isoferroplatinum (FePt₃) / GGA-PBE / formation energy: -0.22 eV per atom; vs measured: formation enthalpy = -82.6 kJ/mol
KAlP₂S₆ in Fdd2 / HSE / calculated band gap: 3.55 eV
W₂IrNiCu₂Al₂ in P4̄m2, keeping the Ti₂IrNiCu₂Al₂ lattice / HSE / density of states within about 0.2 eV of the Fermi level: 0.522 states/eV per atom
La₂WO₆ in P2₁2₁2₁ / r²SCAN / rms displacement at 298 K (La, a): 0.077 Å / rms displacement at 298 K (La, b): 0.077 Å / rms displacement at 298 K (La, c): 0.076 Å / rms displacement at 298 K (W, a): 0.065 Å / rms displacement at 298 K (W, b): 0.068 Å / rms displacement at 298 K (W, c): 0.067 Å
PtAgAu₂ in Cmmm / r²SCAN / interband ε2 (3 eV): 9.6 / interband ε2 (5 eV): 5.5
PbSi₅C₂ in Amm2 / GGA-PBEsol / bulk modulus: 103 GPa
CaSn₂F₆ in P1̄, native F interstitial (Fᵢ) / r2SCAN+rVV10 with HSE06 band edges / zero phonon line (electron capture at charge 0): 2.70 eV / relaxation energy (electron capture at charge 0): 1.57 eV / emission peak if radiative (electron capture at charge 0): 1.12 eV / emission width at 300 K (electron capture at charge 0): 0.75 eV
PtAu₂F₈ in P2₁/c / r2SCAN shifted to the HSE06 gap / refractive index at long wavelengths: 2.00 / electronic permittivity: 4.00 / refractive index at 589 nm: 2.14 / birefringence at long wavelengths: 0.201 / birefringence at 589 nm: 0.226 / onset of direct absorption at 1 per μm: 2.63 eV
LaYInGa in F4̄3m / r²SCAN / mean interband ε2 from 800 to 2500 nm: 33
K2CoPt2S4 in C2/m / r²SCAN / Curie Weiss temperature: -52 K
(HNO₃)(XeF₂) in Pnma / r2SCAN+rVV10 shifted to the HSE06 gap / onset of direct absorption at 1 per μm: 4.76 eV / calculated onset above band gap: 0.10 eV / onset of direct absorption at 10 per μm: 6.22 eV / direct absorption at 589 nm: 0.00 per μm / efficiency of an ideal solar cell 0.5 μm thick by direct absorption: 0.0 %
double perovskite Ba₂MgUO₆, electrons / HSE06+SOC (remark: The electrons are so heavy that they may hop rather than move in bands, which the calculation assumes) / Seebeck coefficient at 300 K (doping 1e+18 per cm³): -821 μV/K / Seebeck coefficient at 300 K (doping 1e+19 per cm³): -623 μV/K / Seebeck coefficient at 300 K (doping 1e+20 per cm³): -424 μV/K / Seebeck coefficient at 300 K (doping 1e+21 per cm³): -220 μV/K
Au5InSi in P4/mmm / r²SCAN / resistivity times mean free path along worst axis: 12.0 ×10⁻¹⁶ Ω m²
CsTlZrF₆ in P312 / B3PW91 / calculated smallest direct gap: 7.036 eV
Hf5Al4 in P63/mcm / HSE / density of states within about 0.4 eV of the Fermi level: 0.602 states/eV per atom
LaPt₂InSi in P4/nmm / r²SCAN / electrons per atom (filled shells, In 5s): 1.1 / band centre from the Fermi level (filled shells, In 5s): -5.85 eV / electrons per atom (filled shells, In 5p): 2.1 / band centre from the Fermi level (filled shells, In 5p): -3.12 eV / electrons per atom (filled shells, Si 3p): 2.8 / band centre from the Fermi level (filled shells, Si 3p): -4.11 eV
PrCo₂B₂C in I4/mmm / r²SCAN / states at the Fermi level per eV per atom of its element (Pr 5d): 0.19 / states at the Fermi level per eV per atom of its element (Co 3d): 0.76 / states at the Fermi level per eV per atom of its element (B 2p): 0.065 / states at the Fermi level per eV per atom of its element (C 2p): 0.096
RbPbCrF₆ in P3 / r2SCAN+U / energy above hull: 18 meV/atom / density: 5.51 g/cm³ / formation energy with spin-orbit coupling: -2.884 eV/atom
crystalline Hf₃WC₄ electrode on a-HfO₂, interfacial oxygen 4.5 nm⁻² / r2SCAN with HSE06 band edges (remark: a learned potential made the glass; doubtful) / hole barrier: 4.113 eV
V₃W₃Al₂ in Pmm2 / r²SCAN / resistivity times mean free path along worst axis: 16.9 ×10⁻¹⁶ Ω m² / spin polarisation of current: -28 %
Mg₄PdZn₂ in R3̄m / r²SCAN / electrons per atom (filled shells, Pd 4d): 9.7 / band centre from the Fermi level (filled shells, Pd 4d): -3.43 eV / electrons per atom (filled shells, Zn 3d): 10 / band centre from the Fermi level (filled shells, Zn 3d): -7.73 eV
LaMg₈Pd₄ in I4/mmm / r²SCAN / interband ε2 (3 eV): 7.7 / interband ε2 (5 eV): 4.6
P₂Te₃O₁₁ in P2₁/c / r²SCAN / r2SCAN gap without the coupling: 4.00 eV
SrB2S4 in Cccm, at 600 K / r²SCAN / lattice thermal conductivity (a): 9.2 W/(m K) / lattice thermal conductivity (b): 2.0 W/(m K) / lattice thermal conductivity (c): 1.9 W/(m K)
ordered Sn₀.₅Si₀.₅F₃ in Fm3̄m / r²SCAN / nearest neighbours (Si–F): 1.70 Å / nearest neighbours (Sn–F): 2.40 Å
Pt₂SnBi₃ in Pm / r2SCAN+rVV10 / interband ε2 (0.5 eV): 44 / interband ε2 (0.75 eV): 35 / interband ε2 (1 eV): 33 / interband ε2 (1.25 eV): 33 / interband ε2 (1.5 eV): 33 / interband ε2 (2 eV): 29
Sr₇W₄O₁₉ in C2/m / r²SCAN (remark: has imaginary modes) / electronic permittivity: 4.24 / refractive index: 2.06 / birefringence: 0.082 / reflectance below the gap: 0.120 / electronic polarisability: 49.3 Å³ per formula unit / highest polar longitudinal frequency: 888 cm-1
ordered In₀.₁₂₅Ga₀.₈₇₅Sb in F4̄3m, (1 1 0) facet, outermost layer Ga₄Sb₄, subsurface InGa₃Sb₄, from the bulk band edges / r2SCAN+rVV10 / surface electron affinity: 4.39 eV
Mg₃Zn₃S₂Se₂Te₂ in C2 / WC / volume: 25.5 Å³ per atom
Sr₃SnAs₄ in Pnma, Si replacing As (SiAs), 8d: 0.13, 0.53, 0.96 / r2SCAN+rVV10 with HSE06 band edges / transition level above valence band (+1/0): 0.10 eV / transition level below conduction band (+1/0): 1.04 eV / transition level above valence band (0/-1): 0.30 eV / transition level below conduction band (0/-1): 0.84 eV
TiNbS₄ in P2/m / r2SCAN+rVV10 / mean Bader charge (Ti): 1.80 e / mean Bader charge (Nb): 1.91 e / mean Bader charge (S): -0.93 e
PbB₂O₃F₂ in P31m / r²SCAN / isochoric specific heat at 298 K: 0.386 J/(g K)